compound & symmetry & case & theory & remark & result & observed \\
\hline
rhombohedral AlGeS & R-3m & - & HSE06+SOC & - & intrinsic S_aa(600 K) 214 μV/K; intrinsic S_aa(900 K) 109 μV/K; c-axis Seebeck coefficient α_c (undoped, T = 600 K) -906 μV/K; c-axis Seebeck coefficient α_c (undoped, T = 900 K) -684 μV/K & - \\
hexagonal LaPt3Al2 & P6/mmm & +4.5% shear deformation between [0001] and [11-20] & r2SCAN & - & wavenumber of the lowest-lying optical phonon at the Brillouin zone centre (negative if imaginary) 11.83 cm⁻¹ & - \\
tetragonal Zr6C2N & P4_2/mnm & - & r2SCAN & - & imaginary dielectric function ε_2 (interband only) at 3 eV 10; imaginary dielectric function ε_2 (interband only) at 5 eV 9.2 & - \\
hexagonal gallium(III) sulfide & - & sulfur antisite on the gallium site, Wyckoff site 6a, x = 0.02, y = 0.36, z = 0.66 & DD-RSH-CAM & further charges may be stable & transition level ε(+1/+2) measured from the VBM 0.08 eV; transition level ε(+1/+2) measured down from the CBM 3.43 eV; transition level ε(-1/+1) measured from the VBM 1.43 eV; transition level ε(-1/+1) measured down from the CBM 2.08 eV; transition level ε(-2/-1) measured from the VBM 2.33 eV; transition level ε(-2/-1) measured down from the CBM 1.18 eV & - \\
ScRhF6 & R-3 & holes & HSE06+SOC & The holes are so heavy that they may hop rather than move in bands, which the calculation assumes & thermopower at room temperature for a doping level of 1e+18 cm⁻³ 830 μV/K; thermopower at room temperature for a doping level of 1e+19 cm⁻³ 631 μV/K; thermopower at room temperature for a doping level of 1e+20 cm⁻³ 434 μV/K; thermopower at room temperature for a doping level of 1e+21 cm⁻³ 242 μV/K & - \\
tetragonal Mn4CoIrSi2 & P-4m2 & - & r2SCAN+SOC & - & m_L(Ir) with spins along the c direction -0.025 Bohr magnetons; iridium orbital moment m_orb for S ∥ a -0.018 Bohr magnetons & - \\
hexagonal dicalcium stannide & P6_3/mmc & - & r2SCAN & - & imaginary dielectric function ε_2 (interband only) at 3 eV 10; imaginary dielectric function ε_2 (interband only) at 5 eV 6.2 & - \\
rhombohedral Ni3In2S2 & R-3m & - & r2SCAN & - & real part of the dielectric function at 633 nm 5.2; imaginary part of the relative permittivity at 633 nm 12 & - \\
La2Ni4CuSi3 & P-4m2 & - & r2SCAN & metallic, and in good metals electrons carry most of the heat & B/G 2.85; P-wave velocity V_P 5.25 km/s; transverse elastic wave velocity v_t 2.57 km/s; average elastic wave velocity v_m 2.89 km/s; Debye temperature θ_D 340 K; lower limit of lattice thermal conductivity 0.91 W/mK & - \\
GdAlO3 perovskite & Pnma & - & PBEsol & - & lattice parameter along the a axis 5.311 angstrom; b-axis lattice constant 7.427 angstrom; length of lattice vector c 5.228 angstrom; density ρ 7.481 g cm⁻³; mean nearest-neighbor separation 1.979 angstrom; minimum interatomic distance 1.903 angstrom & a = 5.305, b = 7.449, c = 5.254 Å (295 K, diffraction, on the paper's own axes), density = 7.44 g/cm³ (perovskite) \\
orthorhombic TiFe5Co6 & Cmmm & - & r2SCAN & - & mean Ti Bader volume 9.1 Å^3; mean Fe Bader volume 11.2 Å^3; mean Co Bader volume 12.6 Å^3 & - \\
orthorhombic YCuMnTe3 & Cmcm & - & r2SCAN+rVV10 & - & CBM effective mass 0.56 m_e & - \\